Calculated properties

| crystal | space group | case | theory | remark | mean electron mass [m_e] | observed |
|---|---|---|---|---|---|---|
| monoclinic Sr2HfZrO6 | Cm, #8 | - | r2SCAN+D3(BJ)-ATM | - | 0.49 | - |
| tetragonal Bi2O2Se | I4/mmm, #139 | - | DFT (LDA) | - | 0.15 | electron mass 0.17 m_e (tetragonal anti-ThCr2Si2 type, single crystal, in the basal plane, Shubnikov-de Haas) |
| Rb2CN2 | C2/m | - | MS0 | - | 0.60 | - |
| triclinic C20H16Br2 | P-1, #2 | under biaxial strain of +1.5% in the (001) plane | rVV10 | doubtful | 1.69 | - |
| monoclinic RbCuAg2Se2 | C2/m, #12 | - | HISS+SOC | - | 0.42 | - |
| monoclinic GaAl2Te3 | C2/m, #12 | - | r2SCAN+D3(BJ) | - | 0.36 | - |
| monoclinic BeP2 | P21/c, #14 | under biaxial strain of +1% in the (010) plane | DFT-r2SCAN | doubtful | 0.49 | - |
| monoclinic Y6ScBN8 | P2/m, #10 | - | DFT-r2SCAN | - | 0.24 | - |
| monoclinic KPb2NpCl8 | P2/m, #10 | - | r2SCAN+rVV10 | - | 9.20 | - |
| hexagonal NaMg2RuH7 | P63/mmc, #194 | - | DFT-r2SCAN | - | 0.82 | - |
| triclinic Cu2ZnCdGa2S6 | P1, #1 | under biaxial strain of +2.4% in the (001) plane, other dimensions fixed | r2SCAN+D3(BJ) | - | 0.15 | - |
| monoclinic Co3TeO6 | C2/c, #15 | - | r2SCAN+U | - | 0.41 | - |
| monoclinic Rb3BO3 | P21/c, #14 | - | DFT-r2SCAN | - | 0.48 | - |
| monoclinic NaPuSn2Te4 | P2/m, #10 | - | r2SCAN+rVV10 | - | 10.00 | - |
| cubic Li4Mg3ZnAs4 | P-43m, #215 | - | DFT-r2SCAN | - | 0.31 | - |
| tetragonal Sr3CaS4 | P4/mmm, #123 | - | r2SCAN+rVV10 | - | 0.42 | - |
| double half-Heusler Ti2Ni2InSb | - | - | DFT-r2SCAN | doubtful | 0.76 | - |
| cubic Rb4PbMg3F12 | Im-3m, #229 | - | DFT-r2SCAN | - | 1.90 | - |
| orthorhombic Mg3MoN4 | Pmn21, #31 | under biaxial strain of -0.75% in the (010) plane | DFT-PBEsol | doubtful | 2.09 | - |
| tetragonal Na2InGaTe4 | I-4, #82 | - | DFT-r2SCAN | - | 0.24 | - |
| Zr3Pt2NiSi3 | P3m1 | - | DFT-HSE06 | - | 0.95 | - |
| rhombohedral RbK4CuSb2 | R-3m, #166 | - | DFT-PBEsol | - | 0.19 | - |
| monoclinic LiCo(SeO4)2 | C2/m, #12 | - | r2SCAN+U | - | 8.20 | - |
| tetragonal PbHfO3 | P4mm, #99 | - | DFT-r2SCAN | - | 0.32 | - |